First-principles data

Within PBEsol ΔSCF, scaled to measurement, Ca2 P2 Se6 in R-3 is found to have an estimated energy of Ce³⁺'s lowest 4f-5d absorption of 2.99 eV.

Within PBEsol ΔSCF, scaled to measurement, SrAlSiN3 in Cc is found to have an estimated energy of Ce³⁺'s lowest 4f-5d absorption of 2.94 eV.